We ran r2SCAN+SOC on electrons in 6H-CdI2 (P-3m1) and found that its thermoelectric power at 300 K and a carrier density of 1e+18 cm⁻³ is -526 μV/K, its thermoelectric power at 300 K and a carrier density of 1e+19 cm⁻³ is -328 μV/K and its thermoelectric power at 300 K and a carrier density of 1e+21 cm⁻³ is -37 μV/K.
When electrons in kesterite Cu2ZnSiSe4 is calculated with r2SCAN+SOC, the thermoelectric power at 900 K and a carrier density of 1e+18 cm⁻³ is -405 μV/K, the thermoelectric power at 900 K and a carrier density of 1e+19 cm⁻³ is -222 μV/K and the thermoelectric power at 900 K and a carrier density of 1e+20 cm⁻³ is -121 μV/K.
When NiPt (R-3m) is calculated with rev-vdW-DF2, the density of states N(E) averaged over approximately E_F ± 0.2 eV is 1.517 states/eV per atom, the average band velocity magnitude at E_F is 3.225 10⁵ m/s, the spin polarisation near the Fermi level is -62.91 % and the largest single-site spin moment (m_max) is 0.745 μB. Experiment gives Ni0.5Pt0.5 (alloy, Fm-3m) an ordered moment of 0.28 μB (for Ni, magnetic diffuse neutron scattering).
We ran DFT (r2SCAN) on ScMg6Ag (P4/mmm) and found that its average volume per atom is 21 Å³/atom.
We ran DFT (r2SCAN) on NiPd5As4 (C2/m) and found that its density of states at the Fermi energy is 0.37 per eV per atom.
We ran DFT (r2SCAN) on SrMoNiP2 (I-4m2) and found that its electric field gradient (EFG) V_zz at phosphorus nuclei is 4.01 ×10²¹ V/m² and its P-site field-gradient asymmetry parameter is 0.49.
We ran r2SCAN with HSE06 band edges on a gallium-site vacancy (VGa) in AgCuGa2O4 (P-6m2) (optimal growth conditions for forming the defect) (remark: further charges may be stable) and found that its midgap formation energy is 3.74 eV.
When Nd2Mo3O12 (Pbcn) is calculated with hybrid DFT (HSE06) (remark: 4f levels left out), the calculated bandgap energy is 5.5 eV.
When Sr2Sn (Pnma) (T/K = 600) is calculated with DFT (r2SCAN), the frequency at which the normalised accumulated lattice thermal conductivity for 100 nm crystallites reaches 50% is 37 cm-1 and the frequency at which the normalised accumulated lattice thermal conductivity for 100 nm crystallites reaches 90% is 92 cm-1.
When V4(P4O13)(PO4)(P2O7) (P-1) is calculated with r2SCAN+U, the average Bader volume of V is 7.7 Å3, the average Bader volume of P is 2.8 Å3 and the average Bader volume of O is 15.2 Å3.
We ran r2SCAN shifted to the HSE06 gap on Y3NS3 (Pnma) and found that its calculated onset–gap separation (E_onset − E_gap) is 0.51 eV, its direct absorption edge (α = 10 μm⁻¹) is 3.53 eV, its 589 nm absorption coefficient due to k-conserving transitions is 0.00 per μm and its ideal solar cell efficiency for a 0.5 μm thick absorber with direct absorption only is 6.0 %.
We ran DFT (r2SCAN) on Hf3Mo3AsP2 (P-62m) and found that its electric field gradient (EFG) V_zz at phosphorus nuclei is -1.64 ×10²¹ V/m² and its P-site field-gradient asymmetry parameter is 0.00.
When the (010) surface of ScInZnSe3 (P21/m) (d_slab = 7.7 Å) is calculated with WC, the surface ionisation energy is 4.9 eV.
We ran DFT (r2SCAN) on Mg5Pd2Ag (Pbam) and found that its resistivity–mean free path product along the worst axis is 13.3 ×10⁻¹⁶ Ω m².
We ran PET-OMat-S (machine-learned potential) on Ta2NbN3 (Ima2) and found that its B_0 is 301 GPa.
When Ca3Al2P4 (C2/c) is calculated with DFT (r2SCAN), the density of states effective mass for electrons is 1.0 m0, the conduction band effective density of states N_c at 300 K is 2.6e+19 cm^-3, the spacing of the two lowest CBs is 0.14 eV, the m_h* is 0.44 m0, the density of states effective mass of holes is 0.52 m0 and the VB effective density of states at 300 K is 9.3e+18 cm^-3.
We ran DFT (r2SCAN) on ZrNbSn (I4/mmm) and found that its unscreened free-electron (Drude) plasma energy is 3.84 eV, its unscreened plasma energy (minimum over polarisation directions) is 3.38 eV, its ħω of the lowest plasmon is 16.61 eV, its Q_LSP (−ε′/ε″) at 633 nm is 0.09, its fraction of incident sunlight absorbed by an opaque specimen is 44 % and its T_lum (film thickness 10 nm) is 23 %.
We ran DFT (r2SCAN) on PdGaAl (I4mm) and found that its resistivity–mean free path product along the worst axis is 25.7 ×10⁻¹⁶ Ω m².
When holes in Cu2GeO3 (Imm2) is calculated with r2SCAN+SOC (remark: The undoped crystal's own electrons and holes change the coefficient by 10 μV/K or more up to 10²⁰ per cm³ at 300 K, up to 10²¹ at 600 K and up to 10²¹ at 900 K, and the second set's often at heavier doping and lower temperature too. Those values, of which some even have their sign reversed, hang on the gap, and on giving electrons and holes the same relaxation time. r2SCAN can close a real gap. HSE06 gives these bands a gap of 1.30 eV), the thermoelectric power at 300 K and a carrier density of 1e+18 cm⁻³ is -76 μV/K, the thermoelectric power at 300 K and a carrier density of 1e+19 cm⁻³ is -63 μV/K, the thermoelectric power at 300 K and a carrier density of 1e+20 cm⁻³ is 100 μV/K and the thermoelectric power at 300 K and a carrier density of 1e+21 cm⁻³ is 104 μV/K.
We ran r2SCAN+rVV10 on Mg3TeSe2 (Cc) and found that its formation energy per atom is -1.3 eV per atom.
We ran r2SCAN+rVV10 on monolayer MoTe2 on Ni(111) and found that its energy per unit area to separate the interface into unrelaxed slabs is 1.33 J m-2, its equilibrium interlayer distance d_eq is 2.39 Å, its contact work function is 5.01 eV and its shift of the vacuum level caused by the 2D overlayer is -0.683 eV.
When Hf2Co2Pt2ZnAl (P-4m2) is calculated with DFT (r2SCAN), the shear modulus of elasticity is 70.4 GPa, the modulus of elasticity in tension is 187 GPa, the Poisson's coefficient ν is 0.33, the crystal density is 13.1 g/cm³, the bulk modulus is 179 GPa and the universal anisotropy index A^U is 0.88.
When Sn3AsP2 (I4/mmm) is calculated with DFT (r2SCAN), the imaginary part of the interband dielectric function at 0.5 eV is 4.1, the imaginary part of the interband dielectric function at 0.75 eV is 1.8, the imaginary part of the interband dielectric function at 1 eV is 1.5, the imaginary part of the interband dielectric function at 1.25 eV is 1.7, the imaginary part of the interband dielectric function at 1.5 eV is 4.5 and the imaginary part of the interband dielectric function at 2 eV is 47.
We ran DFT (r2SCAN) on CsK4Cl5 (Immm) (on the lattice of CsRb4Cl5) and found that its lowest Γ-point phonon frequency excluding acoustic modes (imaginary reported as negative) is 30.32 cm-1, its one-third of the trace of the high-frequency dielectric tensor is 2.160 and its zero-frequency electronic refractive index (directional average) is 1.470.
When the (110) surface of MgZn2BeO4 (I-42m) (top layer O, then 2 Zn, from the bulk band edges) is calculated with DFT (r2SCAN), the surface EA is 3.6 eV.
When CuCr2O4 (I41/amd) is calculated with r2SCAN+U, Reuss's bound at 300 K, the bulk modulus at 300 K (Reuss average, r2SCAN+U) is 174.1 GPa. As measured, CuCr2O4 (I41/amd) has a bulk modulus of 152 GPa (powder, 300 K, diamond-cell X-ray diffraction in helium).
We ran r2SCAN+rVV10 on RhTe5 (Cmmm) and found that its volume-specific absorption cross-section σ_abs/V of a small sphere in H₂O (400–700 nm) is 16 μm²/μm³ and its volume-specific absorption cross-section σ_abs/V of a small sphere in H₂O (700–1350 nm) is 2.7 μm²/μm³.
When Ni4Zn3Al (P4/mmm) is calculated with DFT (r2SCAN), the shear modulus of elasticity is 63.7 GPa, the modulus of elasticity in tension is 170 GPa, the Poisson's coefficient ν is 0.33, the crystal density is 8.18 g/cm³, the bulk modulus is 171 GPa and the universal anisotropy index A^U is 4.7.
When SbS2 (P21) is calculated with r2SCAN+rVV10, the shear modulus of elasticity is 17 GPa and the modulus of elasticity in tension is 39 GPa.
We ran HSE06+SOC on holes in PbSe (P63mc) and found that its thermoelectric power at 900 K and a carrier density of 1e+18 cm⁻³ is -31 μV/K, its thermoelectric power at 900 K and a carrier density of 1e+19 cm⁻³ is 28 μV/K and its thermoelectric power at 900 K and a carrier density of 1e+20 cm⁻³ is 149 μV/K.
When BaIr2Ge2 (Fddd) is calculated with DFT (r2SCAN), the Ba 5d partial density of states at the Fermi level per eV per Ba atom is 0.31, the Ir 5d partial density of states at the Fermi level per eV per Ir atom is 0.52, the Ge 4s partial density of states at the Fermi level per eV per Ge atom is 0.033 and the Ge 4p partial density of states at the Fermi level per eV per Ge atom is 0.22.
When La2AgZn4Al3 (P-4m2) is calculated with DFT (r2SCAN), the hyperbolic window width is 0.00 eV and the mean imaginary part of the interband dielectric function from 800 to 2500 nm is 31.